Simulation summary

[vdW-DF3-opt2] VSn in I4/mmm, no. 139: ΔE_f = -0.03 eV atom⁻¹
[r2SCAN] ScVFe4 in F-43m: ΔE_f = -0.10 eV atom⁻¹
[MACE-MPA-0 (machine-learned potential)] ScNbCu4Ga2 in P4/mmm, no. 123: ΔE_f = -0.09 eV atom⁻¹
[LDA] Rh2PtAl4 in R-3m (remark: doubtful: it includes the strain energy of another functional's geometry): ΔE_f = -0.95 eV atom⁻¹
[r2SCAN+rVV10] GeSb4S7 in P-3m1, no. 164: ΔE_f = -0.23 eV atom⁻¹
[r2SCAN] Fe3Ni3B2 in P21, no. 4: ΔE_f = -0.17 eV atom⁻¹
[PET-OMat-S (machine-learned potential)] Mn2Fe2Pt4Ni5 in Cm, no. 8: ΔE_f = -0.17 eV atom⁻¹
[MACE-MPA-0 (machine-learned potential)] BaNaBiS3 in P21/m, no. 11: ΔE_f = -1.08 eV atom⁻¹
[r2SCAN] YZnAl2 in Cmcm, no. 63: ΔE_f = -0.47 eV atom⁻¹
[PET-MAD-S 1.6 (machine-learned potential)] HgTlInSnBr4 in Cm: ΔE_f = -0.83 eV atom⁻¹
[r2SCAN] V2NAs in P63/mmc, no. 194: ΔE_f = -0.84 eV atom⁻¹
[revTPSS] RbKH2S2O6 in P1, no. 1, superlattice period 1 + 1 (remark: doubtful: it includes the strain energy of another functional's geometry): ΔE_f = -1.35 eV atom⁻¹
[r2SCAN+rVV10] Mo3Te4Se2 in P3m1, no. 156: ΔE_f = -0.42 eV atom⁻¹
[r2SCAN+rVV10] La3NiCl3 in I4132, no. 214: ΔE_f = -1.75 eV atom⁻¹
[SevenNet-l3i5 (machine-learned potential)] Cs2BiOF5 in I4mm, no. 107: ΔE_f = -2.21 eV atom⁻¹
[r2SCAN] Ni5P2 in P63cm, no. 185: ΔE_f = -0.46 eV atom⁻¹ [experimental value: Ni5P2 (phase not stated): formation enthalpy = -97.7 kcal/mol (298 K)]
[LDA] In6N3PAs2 in P31m, no. 157 (remark: doubtful: it includes the strain energy of another functional's geometry): ΔE_f = 0.02 eV atom⁻¹
[r2SCAN] Sr2Ca3Zn2 in C2/m, no. 12: ΔE_f = -0.12 eV atom⁻¹
[PBEsol] ThMg34B70 in P6/m, no. 175: ΔE_f = -0.13 eV atom⁻¹
[PBEsol+D3(BJ)] Ga7P5Sb2 in R3m, no. 160 (remark: doubtful: it includes the strain energy of another functional's geometry): ΔE_f = -0.21 eV atom⁻¹
[PBEsol] ScHfCoZn in P4mm: ΔE_f = -0.35 eV atom⁻¹
[r2SCAN] HfTiRh2Sb2 in Pm, no. 6: ΔE_f = -0.99 eV atom⁻¹
[LDA] FeAs2 in Pnnm, no. 58: ΔE_f = -0.32 eV atom⁻¹ [experimental value: formation enthalpy = -86 kJ/mol (powder, high-temperature calorimetry by Stolyarova)]
[r2SCAN] ScMgZrAg in P4mm: ΔE_f = -0.11 eV atom⁻¹
[MACE-MPA-0 (machine-learned potential)] Au2CdGeSe2Te2 in Fmm2: ΔE_f = -0.18 eV atom⁻¹
[PBEsol] Sr4Pb3O10 in I4/mmm: ΔE_f = -1.85 eV atom⁻¹
[PET-OMAD-S (machine-learned potential)] Mg4SnTe5 in Immm, no. 71: ΔE_f = -0.71 eV atom⁻¹
[HSE06] TaMo2O6 in P42nm, no. 102: ΔE_f = -2.23 eV atom⁻¹
[r2SCAN] Al5Si in P4/mmm, no. 123: ΔE_f = 0.10 eV atom⁻¹
[r2SCAN+rVV10] C8H10Cu2F4N4O2 in P21/c: ΔE_f = -0.57 eV atom⁻¹
[AM05] Sn4CdSe2Te3 in R3m, no. 160 (remark: doubtful: it includes the strain energy of another functional's geometry): ΔE_f = -0.35 eV atom⁻¹
[r2SCAN] SrPtGa3 in I4mm, no. 107: ΔE_f = -0.74 eV atom⁻¹